Measured properties

ZrPt3 (D0_24, P63/mmc, Z = 4) | measured | unit-cell volume 252.8 Å³
Tl2Ba2Ca3Cu4O12 (Tl-2234, I4/mmm, Z = 2, powder, nominal formula, Tl-deficient, X-ray Rietveld refinement) | measured | unit-cell volume 622.9 Å³
HfN (Fm-3m, 8 atoms per cell) | measured | unit-cell volume 92.65 Å³
HfSi2 (Cmcm, Z = 4, diffraction) | measured | unit-cell volume 194.8 Å³
LuPO4 (I41/amd, 24 atoms per cell, 298 K, diffraction) | measured | unit-cell volume 274.6 Å³
Te (α, P3121, 3 atoms per cell) | measured | unit-cell volume 101.7 Å³
C8H12I2Se (C2/c, 92 atoms per cell, 143 K, diffraction) | measured | unit-cell volume 1073 Å³
ZrV2 (C15, Fd-3m, 24 atoms per cell) | measured | unit-cell volume 412.2 Å³
C10H9NO2Se (P-1, Z = 2, 298 K, diffraction) | measured | unit-cell volume 483.1 Å³
BaV2Cu3H2O10 (C2/m, Z = 2, diffraction) | measured | unit-cell volume 419.2 Å³
NbS2 (hexagonal P63/mmc, P63/mmc, 6 atoms per cell) | measured | unit-cell volume 114.4 Å³
LiNbO3 (hexagonal, R3c, hexagonal axes, Z = 6, single crystal) | measured | unit-cell volume 318.4 Å³
PbPo (NaCl type, Fm-3m, Z = 4, 298 K) | measured | unit-cell volume 286.2 Å³
TiMg2O4 (inverse spinel, Fd-3m, Z = 8) | measured | unit-cell volume 602.3 Å³
HgTe (coloradoite, F-43m, Z = 4) | measured | unit-cell volume 267.6 Å³
ScPRh (P-62m, 9 atoms per cell, polycrystal, 295 K, powder XRD) | measured | unit-cell volume 134.4 Å³
Sr3Al2Cl2O5 (P212121, 48 atoms per cell, diffraction) | measured | unit-cell volume 836.4 Å³
Yb4PdMg (F-43m, 96 atoms per cell, single crystal, single-crystal X-ray diffraction) | measured | unit-cell volume 2953 Å³
MnB (Pnma, Z = 4, diffraction) | measured | unit-cell volume 68.61 Å³
C5H5Br2N (Pca21, 52 atoms per cell, 297 K, X-ray diffraction) | measured | unit-cell volume 706.2 Å³
B5Pb2BrO9 (Pnn2, Z = 4, 293 K, diffraction) | measured | unit-cell volume 860.9 Å³
In3S4 (Fd-3m, 56 atoms per cell, diffraction) | measured | unit-cell volume 1233 Å³
K2MnF6 (trigonal, K2GeF6 type, P-3m1, Z = 1, preliminary determination, X-ray diffraction) | measured | unit-cell volume 131.3 Å³
Nd5Co21B4 (P6/mmm, 30 atoms per cell, diffraction) | measured | unit-cell volume 397.4 Å³